Computed values

We ran DFT (r2SCAN) on orthorhombic CrO4Pd (Cmmm) and found that its mean atomic volume is 10.0 Å³ per atom.

We ran DFT (r2SCAN) on orthorhombic Cs2F6Pa (Cmcm) and found that its mean atomic volume is 20.1 Å³ per atom.

We ran DFT (r2SCAN) on trigonal Pt3Si3Ti2Zr (P3m1) (ε_biax = +1% in the (0001) plane) and found that its mean atomic volume is 17.8 Å³ per atom.

We ran DFT (PBEsol) on MoZr2C3 (P3m1) and found that its mean atomic volume is 14.8 Å³ per atom.

When tetragonal Al2CS (P-4m2) is calculated with PET-OMAD-S (machine-learned potential), the mean atomic volume is 15.2 Å³ per atom.

We ran r²SCAN+rVV10 on monoclinic C20H15BrO3S (P21) and found that its mean atomic volume is 10.3 Å³ per atom.

Experimentally, CrSn2 (Fddd) has a volume of 19.60 Å³/atom (diffraction). When orthorhombic CrSn2 (Fddd) is calculated with hybrid DFT (HSE06), the mean atomic volume is 18.7 Å³ per atom.

When triclinic AmCaCrO4 (P-1) is calculated with r²SCAN+U, the mean atomic volume is 12.5 Å³ per atom.

We ran r²SCAN+rVV10 on monoclinic Cr2K2Se6Ti (C2/m) and found that its mean atomic volume is 24.6 Å³ per atom.

When Cs2MnSnO4 (I-4) is calculated with r²SCAN+U, the mean atomic volume is 20.4 Å³ per atom.

Experiment gives PaCl4 (I41/amd) a volume of 26.25 Å³/atom (diffraction). When PaCl4 (I41/amd) is calculated with r²SCAN+rVV10, the mean atomic volume is 26.3 Å³ per atom.

When orthorhombic GeSnSr (Pnma) is calculated with r²SCAN+rVV10, the mean atomic volume is 29.9 Å³ per atom.

In experiments on Ti3Pt (Pm-3n), the volume is 15.91 Å³/atom (diffraction). When Ti3Pt (Pm-3n) is calculated with DFT-LDA, the mean atomic volume is 15.0 Å³ per atom.

When monoclinic AgCuGa2W4 (Pm) (ε_biax = -1.5% in the (001) plane) is calculated with DFT (PBEsol), the mean atomic volume is 15.0 Å³ per atom.

When Bi2S3 (Pnma) is measured, the volume is 25.35 Å³/atom (diffraction). When bismuthinite (Bi2S3) (Pnma) is calculated with PET-MAD (a learned potential that was trained on r²SCAN), at its own relaxed structure and not DFT's, the mean atomic volume is 26.1 Å³ per atom.

We ran DFT (r2SCAN) on monoclinic As3Na3Pd (C2/m) and found that its mean atomic volume is 21.1 Å³ per atom.